Calculated properties

Calculations on GaN (10-10) with a BeAu overlayer with r2SCAN with HSE06 band edges (remark: this method failed its lab check) yield an electron barrier of 1.20 eV and a hole barrier of 1.96 eV.

Calculations on CuS2C2O6F6 (space group P-1) with r2SCAN+D3(BJ) yield a volume of 12.2 Å³ per atom. Experiment gives CuS2C2O6F6 (P-1) a volume of 13.02 Å³/atom (diffraction).

With r²SCAN, we obtain for ScNb3Mn8 (space group #8) a shear modulus of 91.5 GPa, a Young's modulus of 207 GPa, a Poisson ratio of 0.13, a density of 6.99 g/cm³, a hydrostatic bulk modulus of 93.2 GPa and a universal anisotropy index of 0.05.

Calculations on WRu2Ni (space group #123) (ε_[001] = +1%, uniaxial) with MACE-MPA-0 (machine-learned potential) yield a lowest optical phonon at the zone centre (negative if imaginary) of 112.5 cm⁻¹.